At the r2SCAN+rVV10 level, Ge₁₆Se₈₄ glass (at.%) (remark: a learned potential made the glass) shows a density of 4.188 g/cm³, a Young's modulus of 12.177 GPa, a mean coordination of 2.320, a mean bond length of 2.371 Å and a formation energy of -0.058 eV/atom. According to DFT-HSE06, the thallium calcium plutonium bromide TlCaPuBr₆ [P3̄1c] has a theoretical least direct gap of 3.37 eV. At the DFT-r2SCAN level, intermetallic DyPdIn [P6̄2m] shows a phonon-limited resistivity at 300 K of 55.0 μΩ cm. According to DFT-r2SCAN, intermetallic PtCu₂Al [Pmm2] has a phonon-limited resistivity at 300 K of 6.8 μΩ cm. According to r2SCAN+U+rVV10, the manganese hafnium bromide MnHfBr₆ [P3̄1c] (T = 300 K) has a median free path (heat carriers) of 17 nm, a median speed (heat carriers) of 1.4 km/s and a median lifetime (heat carriers) of 10 ps. At the DFT-r2SCAN level, the calcium lanthanum indium nitride Ca₂La₂In₂N [I4₁/amd] shows an electrons per atom (filled shells, In 5p) of 2.6, a band centre from the Fermi level (filled shells, In 5p) of -1.71 eV, an electrons per atom (filled shells, N 2p) of 4.2 and a band centre from the Fermi level (filled shells, N 2p) of -3.23 eV. According to DFT-PBEsol, intermetallic Be₅Fe [F4̄3m] ([001] axis strained uniaxially by -3%) has a magnetic moment of 0.22 μB per atom. According to DFT-r2SCAN, intermetallic Y₄CuGa₁₂ [Im3̄m] has a states at the Fermi level per eV per atom of its element (Y 4d) of 0.60, a states at the Fermi level per eV per atom of its element (Cu 3d) of 0.14, a states at the Fermi level per eV per atom of its element (Ga 4s) of 0.096 and a states at the Fermi level per eV per atom of its element (Ga 4p) of 0.28. At the DD-RSH-CAM level, P on S's site in SrS3 [P-421m] (site 2c at 0 0.5 0.19) shows a transition level above valence band (+1/0) of 0.88 eV, a transition level below conduction band (+1/0) of 2.17 eV, a transition level above valence band (0/-1) of 1.31 eV and a transition level below conduction band (0/-1) of 1.73 eV. According to DFT-HSE06, the lanthanum molybdenum oxide La₃MoO₆ [R3̄] has a theoretical band gap of 2.86 eV. At the DFT-r2SCAN level, PdPtCuGa [Pmmm] shows a formation energy of -0.50 eV per atom. At the a hybrid's calculation of manganese's light (HSE06 ΔSCF on r2SCAN+U's structure, scaled to measurement) level, the strontium zinc oxide SrZnO₂ [Pnma] shows an energy of Mn²⁺'s emission of 2.157 eV.